Simulation summary

Compound; Symmetry; System; experimental value; Functional; Remark; Result
LuAM (LuAM); -; -; -; DFT-r2SCAN; -; "electrons per atom (filled shells, Lu 5d) 1.2; band centre from the valence band top (filled shells, Lu 5d) -2.48 eV; electrons per atom (filled shells, Lu 4f) 14; band centre from the valence band top (filled shells, Lu 4f) -1.52 eV; electrons per atom (filled shells, Al 3p) 0.7; band centre from the valence band top (filled shells, Al 3p) -3.13 eV"
Mg₂GeSe₄; I4̄2m, tetragonal; -; -; r2SCAN+rVV10 shifted to the HSE06 gap; -; "onset of direct absorption at 1 per μm 3.27 eV; calculated onset above band gap 0.25 eV; onset of direct absorption at 10 per μm 3.45 eV; direct absorption at 589 nm 0.00 per μm; efficiency of an ideal solar cell 0.5 μm thick by direct absorption 2.2 %"
KCu₂VS₄; Ama2, orthorhombic; -; -; r2SCAN+rVV10; -; volume 21.4 Å³/atom
Sr₄RhTi₃O₁₂; C2/m, monoclinic; -; -; DFT-r2SCAN; -; "resistivity times mean free path along worst axis 94.4 ×10⁻¹⁶ Ω m²; spin polarisation of current -100 %"
C11b Zr₂Cu; -; -; volume = 19.33 Å³/atom (diffraction); DFT-r2SCAN; -; volume 19.3 Å³/atom
Ti₄MoCo₃; P4/mmm, tetragonal; -; -; DFT-r2SCAN; -; shear modulus 65 GPa
PtNi₅Ga₂; I4/mmm, tetragonal; Cu dopant on a Pt site (Cu_Pt), 1 out of 4; -; DFT-r2SCAN; -; "lattice constant a 5.097 Å; lattice constant c 7.203 Å; mean distance from the doped site to its 12 nearest neighbours 2.508 Å; change in volume per atom -1.434 %"
Se₂O₂F₂; C2, monoclinic; -; -; DFT-r2SCAN; signs depend on the cell's orientation; "second-harmonic coefficient (d16) -21.7 pm/V; second-harmonic coefficient (d22) -10.6 pm/V; second-harmonic coefficient (d14) 4.07 pm/V; second-harmonic coefficient (d23) 1.12 pm/V"